DFT results

ordered Ba0.8Sr0.2Te (#166), 300 K by r2SCAN+rVV10 -> lattice thermal conductivity κL 6.1 W/(m K), κL (isotopically pure) 6.2 W/(m K), κL at 100 nm grain size 4.4 W/(m K), lattice thermal diffusivity αL 6.2 mm²/s, constant-volume volumetric heat capacity ρc_v 0.97 MJ/(m³ K), Cv-weighted anharmonic phonon linewidth as % of frequency 0.88
AlTaTi2C2 (#194) by r²SCAN -> density 7.01 g cm⁻³, decomposition energy (negative if stable) -13 meV/atom, cohesive energy 6.86 eV atom⁻¹, total density of states (TDOS) at EF 0.38 per eV per atom
CrNa2F8 (#12) by r²SCAN -> mh* along b 10 m_e
SnTe5 (#12) by r2SCAN+rVV10 -> ρλ along the worst axis 92.5 ×10⁻¹⁶ Ω m²
GaN2H6Cl3 (#12) by r2SCAN+rVV10 -> me* (DOS) 0.46 m_e, effective density of states in the conduction band at 300 K 7.8e+18 cm^-3, energy separation between the two lowest conduction bands 2.01 eV, mh 3.5 m_e, valence-band density-of-states effective mass 7.2 m_e, Nv at 300 K 4.9e+20 cm^-3
silver thioaluminate (#156), [11-20] axis strained uniaxially by -1% by HSE06 -> a 3.517 angstrom, lattice parameter c 6.865 angstrom, density 4.523 g cm⁻³, average nearest-neighbor distance 2.404 angstrom, minimum first-shell distance around S 2.369 angstrom, longest center-to-vertex distance in the S coordination polyhedron 2.729 angstrom; vs expt.: unstrained AgAlS2 (chalcopyrite, I-42d): density = 3.94 g/cm³; unstrained AgAlS2 (P3m1): a = 3.5, c = 6.84 Å (diffraction)
ordered Hf2In0.5Ga0.5 (#12), keeping the Ti4InGa lattice by PBEsol -> DOS within ~0.2 eV of EF 0.539 states/eV per atom
Al6Co8Sr2NaGe2 (#123) by r²SCAN -> E_f -0.42 eV atom⁻¹
ordered Sb2Te2Se0.5S0.5 (#10) by HSE06+D3(BJ) -> calculated bandgap energy 0.15 eV
CuHg2BS4 (I-4), Eu on Hg's site, site 2c at 0 0.5 0.25, in the growth that favours it most by r2SCAN with HSE06 band edges (remark: further charges may be stable) -> formation energy with the Fermi level at midgap 0.72 eV
AlScSi (#63) by HSE06 -> softest optical mode frequency at q = 0 (negative if unstable) 166.1 cm^-1
In2GaNaI6 (#148) by PET-MAD-S 1.6 (machine-learned potential) -> bulk modulus K 13 GPa
ordered GeTe0.75S0.25 (#13) by r2SCAN+rVV10 -> valence-band hole effective mass at an angle of 10° to the reciprocal axis c* 0.056 m_e, effective hole mass along a direction 10° from the a axis 0.10 m_e, mh* along b 0.41 m_e
ZnBa2SbN (#11) by r2SCAN + SOC (remark: The undoped crystal's own electrons and holes change the coefficient by 10 μV/K or more up to 10¹⁸ per cm³ at 600 K and up to 10¹⁹ at 900 K, and the second set's often at heavier doping and lower temperature too. Those values hang on the gap, and on giving electrons and holes the same relaxation time. r2SCAN usually makes a gap too narrow. HSE06 gives these bands a gap of 0.96 eV) -> thermoelectric power of the undoped crystal along its lowest-resistivity direction at 300 K 866 μV K⁻¹, thermoelectric power of the undoped crystal along its lowest-resistivity direction at 600 K 455 μV K⁻¹, thermoelectric power of the undoped crystal along its lowest-resistivity direction at 900 K 314 μV K⁻¹, intrinsic S at T = 300 K along the principal axis with the second-largest σ -449 μV K⁻¹, intrinsic S at T = 600 K along the principal axis with the second-largest σ -289 μV K⁻¹, intrinsic S at T = 900 K along the principal axis with the second-largest σ -217 μV K⁻¹
HgNiHo (#189) by r²SCAN -> bulk modulus K 102 GPa
SnHgCuAgS4 (#82) by HSE06 + SOC -> thermopower S (undoped, T = 600 K) -415 μV K⁻¹, thermopower S (undoped, T = 900 K) -259 μV K⁻¹